formula	cell volume (measured) [Å³]
WSi2 (hexagonal C40, P6222, 9 atoms per cell)	118.1
CaCo4Te4Cl2O12 (C2/c, Z = 4, 296 K, diffraction)	1468
ZnC2O2N8H4 (C2/c, Z = 4, 153 K, diffraction)	689.6
SmZnAsO (P4/nmm, 8 atoms per cell, powder)	142.7
CePO4 (hexagonal, P6222, 18 atoms per cell)	278
Si3W5 (Si3W5 type, I4/mcm, Z = 4)	458.1
EuZn2P2 (trigonal anti-La2O3 (CaAl2Si2) type, P-3m1, 5 atoms per cell, single crystal, 213 K, single-crystal X-ray diffraction)	101.2
SbTe (BiSe type, P-3m1, Z = 6)	375.6
PrNi2 (Fd-3m, Z = 8)	386.6
AlH3 (Cmcm, 48 atoms per cell, powder neutron diffraction)	472
Ce2Te7Br2O17 (P2/c, 56 atoms per cell, 100 K, diffraction)	989.5
TbTe (Fm-3m, 8 atoms per cell, diffraction)	228.1
BaZnF4 (Cmc21, 24 atoms per cell, 290 K, diffraction)	358.3
Ba2MgB2O6 (R-3m, hexagonal axes, 33 atoms per cell, diffraction)	408.4
Al2SiO5 (Pnma, Z = 4, diffraction)	331.2
Cs4U5O17 (Pbcn, Z = 4, diffraction)	1986